Simulation summary

Within PET-OMat-S (machine-learned potential), ErCoAg in Imma (remark: without LO-TO splitting) is found to have a highest Γ-point phonon frequency of 249 cm⁻¹. BaFeN3 in Cmcm was studied in r²SCAN (remark: has imaginary modes; without LO-TO splitting), where its highest Γ-point phonon frequency equals 1559 cm⁻¹. double perovskite La2NiTiO6 was studied in r2SCAN+U (remark: without LO-TO splitting), where its highest Γ-point phonon frequency equals 710 cm⁻¹. Zr2Fe2Al in Immm was studied in LDA (remark: without LO-TO splitting), where its highest Γ-point phonon frequency equals 365 cm⁻¹. Within GGA-PBEsol, KB2BiO6 in R-3 (remark: without LO-TO splitting) is found to have a highest Γ-point phonon frequency of 1205 cm⁻¹. Within GGA-PBEsol, LiO in P-6m2 (remark: without LO-TO splitting) is found to have a highest Γ-point phonon frequency of 839 cm⁻¹. In experiments on LiO (P63/mmc), the highest zone-centre phonon is 790 cm⁻¹ (powder, Raman). Within GGA-PBEsol, TlNaTeBr4Cl2 in C2 (on the lattice of KNaTeBr4Cl2) (remark: without LO-TO splitting) is found to have a highest Γ-point phonon frequency of 239 cm⁻¹. Within r2SCAN+U, CoIn2GeO6 in R3 (remark: without LO-TO splitting) is found to have a highest Γ-point phonon frequency of 659 cm⁻¹.